First-principles data

hexagonal Ba-Pt-Sn compound BaPtSn (P6<sub>3</sub>/mmc, No. 194) was studied in r2SCAN, where its calculated E<sub>gap</sub> equals 0.00 eV. Within rev-vdW-DF2, trigonal Ag-Cu-Ru compound Ag<sub>2</sub>CuRu (P3m1, No. 156) is found to have a calculated E<sub>gap</sub> of 0.00 eV. The (010) surface of orthorhombic Nb-W compound NbW (Cmme, No. 67) (d<sub>slab</sub> = 6.8 Å) was studied in PBEsol, where its calculated E<sub>gap</sub> equals 0.00 eV. Within r2SCAN, orthorhombic WTlSe<sub>2</sub>Cl (Pca2<sub>1</sub>, No. 29) is found to have a calculated E<sub>gap</sub> of 1.60 eV. Within HSE06, triclinic Na<sub>3</sub>AlB<sub>2</sub>O<sub>6</sub> (P-1, No. 2) is found to have a calculated E<sub>gap</sub> of 5.47 eV. When NaVO3 (C2/c) is measured, the band gap is 3.1 eV (powder, 295 K, diffuse reflectance). Within HSE06, rhombohedral sodium vanadium oxide (NaVO<sub>3</sub>) (R3c, No. 161) is found to have a calculated E<sub>gap</sub> of 3.44 eV. Within HSE06, orthorhombic RhAsSe (Pca2<sub>1</sub>, No. 29) is found to have a calculated E<sub>gap</sub> of 1.46 eV. Within vdW-DF-cx, trigonal lithium copper thorium iodide (LiCuThI<sub>6</sub>) (P3, No. 143) is found to have a calculated E<sub>gap</sub> of 2.20 eV. Cs2TiGe3O9 (R32) was studied in an optimally tuned hybrid with spin-orbit coupling, where its calculated E<sub>gap</sub> equals 6.37 eV. Measurements on Bi2Se3 (tetradymite, R-3m) find a band gap of 0.27 eV (298 K). orthorhombic bismuth selenide (Bi<sub>2</sub>Se<sub>3</sub>) (Fddd, No. 70) was studied in HSE06, where its calculated E<sub>gap</sub> equals 1.02 eV. CeIBr2 (Cmcm) was studied in r2SCAN+U, where its calculated E<sub>gap</sub> equals 1.88 eV. Within r2SCAN, tetragonal magnesium nickel copper boride (Mg<sub>2</sub>Ni<sub>4</sub>Cu<sub>2</sub>B) (I4/mmm, No. 139) is found to have a calculated E<sub>gap</sub> of 0.00 eV. trigonal Al<sub>2</sub>BSb<sub>3</sub> (P3m1, No. 156) was studied in PBEsol, where its calculated E<sub>gap</sub> equals 0.00 eV. CaPb2Cl6 (I4/mmm) was studied in HSE06, where its calculated E<sub>gap</sub> equals 4.44 eV. Experiment gives unstrained SnS2 (CdI2 type, P-3m1) a band gap of 2.22 eV (single crystal, 300 K, indirect, allowed transitions, optical absorption). Within LDA, 2H-SnS<sub>2</sub> (P-3m1, No. 164) (+0.5% equibiaxial strain in (0001)) is found to have a calculated E<sub>gap</sub> of 0.98 eV. Within PBE, layered LiRhO2 (R-3m) is found to have a calculated E<sub>gap</sub> of 1.43 eV. rhombohedral copper hafnium bromide (Cu<sub>2</sub>HfBr<sub>6</sub>) (R-3, No. 148) was studied in r2SCAN+rVV10, where its calculated E<sub>gap</sub> equals 1.83 eV. Within LDA, D022 Al<sub>3</sub>V (3 GPa) is found to have a calculated E<sub>gap</sub> of 0.00 eV. Within HSE06, Cs2PbAs2 (Ibam) is found to have a calculated E<sub>gap</sub> of 1.29 eV. tetragonal barium zinc sulfide (BaZn<sub>8</sub>S<sub>9</sub>) (P-4m2, No. 115) was studied in r2SCAN, where its calculated E<sub>gap</sub> equals 1.95 eV. rhombohedral rubidium niobium oxide (RbNbO<sub>3</sub>) (R3m, No. 160) (start: r²SCAN) was studied in GW (G0W0@r2SCAN), where its calculated E<sub>gap</sub> equals 4.35 eV. Within HSE06, monoclinic sodium titanium oxide (Na<sub>2</sub>TiO<sub>3</sub>) (C2/c, No. 15) is found to have a calculated E<sub>gap</sub> of 5.21 eV. In the lab, MoC (NaCl type, Fm-3m) shows a band gap of 0 eV (a metal, no gap). Within WC, γ-MoC (P-6m2, No. 187) is found to have a calculated E<sub>gap</sub> of 0.00 eV. Within HSE06 with spin-orbit coupling, rhombohedral potassium platinum sulfide (KPt<sub>2</sub>S<sub>3</sub>) (R-3m, No. 166) is found to have a calculated E<sub>gap</sub> of 2.00 eV.